compound & space group & system & functional & remark & result & expt. \\
\hline
Pt5ZnP & P4/mmm & - & r²SCAN & metallic, and in good metals electrons carry most of the heat & κ$_{el}$ at 300 K from the Wiedemann–Franz relation 39 W m-1 K-1; Pugh ratio (K/G) 2.93; longitudinal elastic wave velocity (v$_{l}$) 4.48 km/s; transverse sound velocity 2.17 km/s; average elastic wave velocity v$_{m}$ 2.44 km/s; Debye temperature (Θ$_{D}$) 294 K; minimum lattice thermal conductivity κ$_{min}$ 0.81 W m-1 K-1 & - \\
Sc3Cu3GeSi2 & P-62m & - & r²SCAN & metallic, and in good metals electrons carry most of the heat & κ$_{el}$ at 300 K from the Wiedemann–Franz relation 25 W m-1 K-1; Pugh ratio (K/G) 1.48; longitudinal elastic wave velocity (v$_{l}$) 6.45 km/s; transverse sound velocity 3.85 km/s; average elastic wave velocity v$_{m}$ 4.26 km/s; Debye temperature (Θ$_{D}$) 506 K; minimum lattice thermal conductivity κ$_{min}$ 1.3 W m-1 K-1 & - \\
V$_{4}$AlC$_{3}$ MAX phase & - & - & r²SCAN & metallic, and in good metals electrons carry most of the heat & κ$_{el}$ at 300 K from the Wiedemann–Franz relation 20 W m-1 K-1; Pugh ratio (K/G) 1.30; longitudinal elastic wave velocity (v$_{l}$) 9.39 km/s; transverse sound velocity 5.78 km/s; average elastic wave velocity v$_{m}$ 6.38 km/s; Debye temperature (Θ$_{D}$) 870 K; minimum lattice thermal conductivity κ$_{min}$ 2.4 W m-1 K-1 & - \\
MgRh$_{6}$GeAs$_{3}$ & P$\bar{6}$m2 & - & r²SCAN & metallic, and in good metals electrons carry most of the heat & electronic thermal conductivity at 300 K from the Wiedemann–Franz law (PBEsol) 12 W m-1 K-1; Pugh ratio (K/G) 3.17; longitudinal elastic wave velocity (v$_{l}$) 5.39 km/s; transverse sound velocity 2.54 km/s; average elastic wave velocity v$_{m}$ 2.86 km/s; Debye temperature (Θ$_{D}$) 344 K; minimum lattice thermal conductivity κ$_{min}$ 0.95 W m-1 K-1 & - \\
LaRh2Ga2 & P4/nmm & - & r²SCAN & metallic, and in good metals electrons carry most of the heat & κ$_{el}$ at 300 K from the Wiedemann–Franz relation 10 W m-1 K-1; Pugh ratio (K/G) 3.90; longitudinal elastic wave velocity (v$_{l}$) 4.44 km/s; transverse sound velocity 1.94 km/s; average elastic wave velocity v$_{m}$ 2.19 km/s; Debye temperature (Θ$_{D}$) 245 K; minimum lattice thermal conductivity κ$_{min}$ 0.65 W m-1 K-1 & Debye temperature = 220 K (polycrystal, calorimetric, relaxation calorimetry) \\
Cu$_{3}$Ag & Pmma & - & r²SCAN & metallic, and in good metals electrons carry most of the heat & κ$_{el}$ at 300 K from the Wiedemann–Franz relation 310 W m-1 K-1; Pugh ratio (K/G) 3.24; longitudinal elastic wave velocity (v$_{l}$) 4.57 km/s; transverse sound velocity 2.14 km/s; average elastic wave velocity v$_{m}$ 2.40 km/s; Debye temperature (Θ$_{D}$) 305 K; minimum lattice thermal conductivity κ$_{min}$ 0.89 W m-1 K-1 & - \\
SrRu2Ge2 & I4/mmm & - & r²SCAN & metallic, and in good metals electrons carry most of the heat & κ$_{el}$ at 300 K from the Wiedemann–Franz relation 26 W m-1 K-1; Pugh ratio (K/G) 1.45; longitudinal elastic wave velocity (v$_{l}$) 4.62 km/s; transverse sound velocity 2.77 km/s; average elastic wave velocity v$_{m}$ 3.06 km/s; Debye temperature (Θ$_{D}$) 340 K; minimum lattice thermal conductivity κ$_{min}$ 0.79 W m-1 K-1 & - \\
CaIr$_{2}$Si$_{2}$ & I4/mmm & - & r²SCAN & metallic, and in good metals electrons carry most of the heat & κ$_{el}$ at 300 K from the Wiedemann–Franz relation 65 W m-1 K-1; Pugh ratio (K/G) 1.51; longitudinal elastic wave velocity (v$_{l}$) 5.47 km/s; transverse sound velocity 3.24 km/s; average elastic wave velocity v$_{m}$ 3.59 km/s; Debye temperature (Θ$_{D}$) 418 K; minimum lattice thermal conductivity κ$_{min}$ 1.0 W m-1 K-1 & - \\
Pd$_{2}$AuZn$_{6}$ & P$\bar{6}$2m & - & r²SCAN & metallic, and in good metals electrons carry most of the heat & κ$_{el}$ at 300 K from the Wiedemann–Franz relation 66 W m-1 K-1; Pugh ratio (K/G) 4.62; longitudinal elastic wave velocity (v$_{l}$) 3.99 km/s; transverse sound velocity 1.64 km/s; average elastic wave velocity v$_{m}$ 1.85 km/s; Debye temperature (Θ$_{D}$) 225 K; minimum lattice thermal conductivity κ$_{min}$ 0.67 W m-1 K-1 & - \\
Ti$_{7}$NbN$_{8}$ & Fm$\bar{3}$m & at 300 K & r²SCAN & metallic, and in good metals electrons carry most of the heat; the lattice part leaves out scattering by electrons, so may be too high & κ$_{el}$ at 300 K from the Wiedemann–Franz relation 27 W m-1 K-1; lattice thermal conductivity 34 W m-1 K-1; lattice thermal conductivity κ$_{pure}$ of isotopically pure material 36 W m-1 K-1; lattice thermal conductivity including grain-boundary scattering (100 nm grains) 14 W m-1 K-1; lattice thermal diffusivity 11 mm²/s; volumetric heat capacity at constant volume 3.22 MJ/(m³ K); heat-capacity-weighted anharmonic linewidth (% of frequency) 1.2 & - \\
CaLaS$_{2}$ & P4/mmm & - & r²SCAN & metallic, and in good metals electrons carry most of the heat & κ$_{el}$ at 300 K from the Wiedemann–Franz relation 48 W m-1 K-1; Pugh ratio (K/G) 1.67; longitudinal elastic wave velocity (v$_{l}$) 5.65 km/s; transverse sound velocity 3.26 km/s; average elastic wave velocity v$_{m}$ 3.62 km/s; Debye temperature (Θ$_{D}$) 371 K; minimum lattice thermal conductivity κ$_{min}$ 0.80 W m-1 K-1 & - \\
Zr$_{4}$Zn$_{2}$O & C2/m & - & r²SCAN & metallic, and in good metals electrons carry most of the heat & κ$_{el}$ at 300 K from the Wiedemann–Franz relation 8.7 W m-1 K-1; Pugh ratio (K/G) 1.83; longitudinal elastic wave velocity (v$_{l}$) 5.72 km/s; transverse sound velocity 3.22 km/s; average elastic wave velocity v$_{m}$ 3.58 km/s; Debye temperature (Θ$_{D}$) 410 K; minimum lattice thermal conductivity κ$_{min}$ 1.0 W m-1 K-1 & - \\
delta′-Ti$_{2}$N & I4$_{1}$/amd & at 300 K & r²SCAN & metallic, and in good metals electrons carry most of the heat; the lattice part leaves out scattering by electrons, so may be too high & κ$_{el}$ at 300 K from the Wiedemann–Franz relation 19 W m-1 K-1; intragrain lattice thermal conductivity along a for a grain size of 100 nm 24 W m-1 K-1; intragrain lattice thermal conductivity along b for a grain size of 100 nm 24 W m-1 K-1; intragranular κ$_{lat}$ along the c axis (grain size 100 nm) 17 W m-1 K-1 & - \\
Sc$_{2}$ZrIn & P4/mmm & - & r²SCAN & metallic, and in good metals electrons carry most of the heat & κ$_{el}$ at 300 K from the Wiedemann–Franz relation 17 W m-1 K-1; Pugh ratio (K/G) 1.61; longitudinal elastic wave velocity (v$_{l}$) 5.05 km/s; transverse sound velocity 2.94 km/s; average elastic wave velocity v$_{m}$ 3.27 km/s; Debye temperature (Θ$_{D}$) 342 K; minimum lattice thermal conductivity κ$_{min}$ 0.75 W m-1 K-1 & - \\